Simulation summary

1. In2AuAg (Pmc21, No. 26), 1/1 superlattice: r2SCAN+SOC (remark: doubtful: it includes the strain energy of another functional's geometry) formation energy -0.15 eV per atom
2. Fe3Nb7B8 (P6/mmm, No. 191): DFT-r2SCAN formation energy -0.70 eV per atom
3. Ca3MgW4O16 (C2): DFT-r2SCAN formation energy -2.79 eV per atom
4. Hg2Ca (P6/mmm, No. 191): DFT-r2SCAN formation energy -0.53 eV per atom; vs observed: Hg2Ca (phase not stated): formation enthalpy -169 kJ/mol (298 K, Knudsen effusion mass spectrometry)
5. Ca2BaO3 (P-3m1, No. 164): DFT-r2SCAN formation energy -2.98 eV per atom
6. CuHAsO4·H2O (P-1): r2SCAN+rVV10 formation energy -1.12 eV per atom; vs observed: formation enthalpy -1112 kJ/mol for CuAsO5H3 (triclinic geminite, powder, 298.15 K, acid-solution calorimetry)
7. FeMn3Nb2Ta2 (Pmm2, No. 25), 2/2 superlattice: PET-OMat-S (machine-learned potential) formation energy -0.18 eV per atom
8. Ge5Se4S (C2/m, No. 12): DFT-r2SCAN formation energy -0.13 eV per atom
9. IrLa (Pnma, No. 62): DFT-r2SCAN formation energy -0.72 eV per atom
10. Ac6SbO12 (R-3, No. 148): DFT-r2SCAN formation energy -3.18 eV per atom
11. Sc6PtS4 (Cmcm, No. 63): DFT-r2SCAN formation energy -1.82 eV per atom
12. AuAgLaSi2 (I-4m2, No. 119): DFT-r2SCAN formation energy -0.61 eV per atom
13. InWNb14 (P4/mmm, No. 123): DFT-r2SCAN formation energy -0.01 eV per atom
14. Tb2SmK3S6 (C2/m, No. 12): r2SCAN+rVV10 formation energy -2.19 eV per atom
15. SnBaNa2Br6 (R3, No. 146): DFT-PBEsol formation energy -1.62 eV per atom
16. CdSe2O5 (C2/c): r2SCAN+rVV10 formation energy -1.02 eV per atom; vs observed: CdSe2O5 (phase not stated): formation enthalpy -827.7 kJ/mol (298 K, approximate, derived from dissolution enthalpy, acid solution calorimetry)
17. Sn3Sc10Sb3 (P-62m, No. 189): DFT-r2SCAN formation energy -0.86 eV per atom
18. Co8Fe4Si3Ge (Pm-3m): DFT-r2SCAN formation energy -0.39 eV per atom
19. tin dioxide (P3221, No. 154): HSEsol formation energy -1.36 eV per atom; vs observed: SnO2 (rutile, P42/mnm): formation enthalpy -138.8 kcal/mol
20. Ba3La4O9 (R3): SevenNet-l3i5 (machine-learned potential) formation energy -3.07 eV per atom
21. Co4RuNb (F-43m, No. 216): DFT-r2SCAN (remark: doubtful) formation energy -0.11 eV per atom
22. Cs4GeP4Se12 (Pca21, No. 29): B3LYP (remark: it relaxed far from the starting structure) formation energy -0.66 eV per atom
23. Zr3ZnC2 (P63/mmc, No. 194): PET-OMat-S (machine-learned potential) formation energy -0.72 eV per atom
24. PtRuHfSi2 (I-4m2, No. 119): WC (remark: doubtful: it includes the strain energy of another functional's geometry) formation energy -0.81 eV per atom